Calculated properties

Ni2Si0.875Ge0.125O4 (space group Fd-3m), random alloy | r²SCAN+U | ΔH_mix: 0.8 meV per atom | alloy interaction parameter: 0.052 eV per shared site | net spin magnetization: 0.00 μB per atom | mass density: 5.42 g/cm³ | departure of the cell volume from Vegard's law (positive if larger): 0.0 %
cubic Ta3W (space group Fm-3m), in the V3W lattice | HSE06 | lowest optical-branch frequency at the BZ center (negative for an imaginary mode): 223.0 cm-1
LiPtIO6 (space group P-31c) | HSE06 | calculated band gap: 3.80 eV
tetragonal Cu2O (space group I41/amd), (001) facet, top layer Cu, then O, from the bulk band edges | r2SCAN | surface electron affinity: 4.58 eV [experiment: Cu2O (cuprite, Pn-3m): surface electron affinity = 3.2 eV]
orthorhombic Bi2TiO5 (space group Pnma) | r2SCAN | Bi 6s orbital occupancy per atom: 1.8 | Bi 6s-band center vs. VBM (occupied states): -8.14 eV | Bi 6p orbital occupancy per atom: 1.3 | Bi 6p-band center vs. VBM (occupied states): -3.75 eV | Ti 3d orbital occupancy per atom: 2.0 | Ti 3d-band center vs. VBM (occupied states): -3.25 eV
orthorhombic Sr3Ag9Zn2 (space group Immm) | r2SCAN | V_zz at the Zn nucleus: 4.36 ×10²¹ V/m² | asymmetry parameter η of the Zn EFG tensor: 0.34 | abs(C_Q) for Zn: 12.9 MHz | highest-frequency Zn NQR line: 3.78 MHz
Al(100) on a Cu2CdSiTe4(001) substrate | r²SCAN+rVV10 | minimum distance across the interface d_min: 2.52 Å | interfacial dipole energy: 0.0131 eV
orthorhombic Ca3PdN (space group Pmma) | r2SCAN | Pd 4d orbital occupancy per atom: 9.7 | occupied Pd 4d band center relative to the Fermi level: -2.52 eV | N 2p orbital occupancy per atom: 4.9 | occupied N 2p band center relative to the Fermi level: -2.26 eV
tetragonal Au2HgGeTe4 (space group I-42m) | PBEsol | lowest optical-branch frequency at the BZ center (negative for an imaginary mode): 18.65 cm-1
tetragonal MnRh2Ga3 (space group P4/mmm) | r2SCAN | ΔH_f: -0.53 eV/atom
hexagonal La3WO6(BO3) (space group P63), hole carriers | r²SCAN+SOC (remark: The holes are so heavy that they may hop rather than move in bands, which the calculation assumes) | maximum S²σ/τ at 300 K: 8.2 ×10¹⁰ W/(m K² s) | maximum S²σ/τ at 600 K: 9.7 ×10¹⁰ W/(m K² s) | maximum S²σ/τ at 900 K: 9.3 ×10¹⁰ W/(m K² s)
orthorhombic CON6 (space group Pnma), (011) facet | r²SCAN+rVV10 | specific surface energy: 0.12 J m-2
hexagonal YRhIn (space group P-62m) | r2SCAN | bulk modulus B: 106 GPa
orthorhombic BaCaZnTe3 (space group Cmcm) | r²SCAN+rVV10 | volume per atom: 32.8 Å³/atom
15R-SiC, vacancy on the silicon sublattice, Wyckoff position 3a (0, 0, 0.27) | r²SCAN with HSE06 band edges | number of unpaired electrons (q = +2): 0.00 | number of unpaired electrons (q = +1): 1 | number of unpaired electrons (q = 0): 0.00 | number of unpaired electrons (q = -1): 3 | number of unpaired electrons (q = -2): 2
LaPt2Au (space group P4/mmm) | HSE06 | lowest optical-branch frequency at the BZ center (negative for an imaginary mode): 74.25 cm-1
rhombohedral SrCaS2 (space group R-3m) | PBEsol | lowest optical-branch frequency at the BZ center (negative for an imaginary mode): 131.0 cm-1 | mean electronic dielectric constant ε_∞: 5.051 | linear CTE α_avg (300 K): 13.31 ppm/°C | basal-plane linear expansion coefficient α_⊥ at 300 K: 13.57 ppm/°C | linear thermal expansion coefficient parallel to the c axis at 300 K: 12.79 ppm/°C | thermodynamic Grüneisen parameter γ_th at 300 K: 1.440
NbRhPd2 (space group P4/mmm) | r2SCAN | imaginary dielectric function ε_2 (interband only) at 3 eV: 30 | imaginary dielectric function ε_2 (interband only) at 5 eV: 7.0
tetragonal Gd2SnH2 (space group I4/mmm) | r2SCAN | real part of the dielectric constant at a wavelength of 633 nm: 7.7 | ε″(633 nm): 16
tetragonal MnCoZnGa (space group I-42m) | r2SCAN | ΔH_f: -0.12 eV/atom
hexagonal VFeSb (space group P63/mmc), [1-100] axis strained by +3%, remaining dimensions unchanged | PBEsol (remark: doubtful) | spin polarisation near the Fermi level: 11.65 % | maximum local spin moment: 0.388 μ_B
monoclinic Na5OsO6 (space group C2/m) | r2SCAN | bulk modulus B: 66 GPa
tetragonal VPt12Au3 (space group P4/mmm) | HSE06 | density of states N(E) averaged over approximately E_F ± 0.4 eV: 0.750 states/eV per atom
tetragonal Li2Cu4AlSi (space group P4/mmm) | r²SCAN, for the best-conducting or the mean polarisation | energy ħω_pl of the lowest plasma resonance (highest-conductivity or mean polarisation): 2.36 eV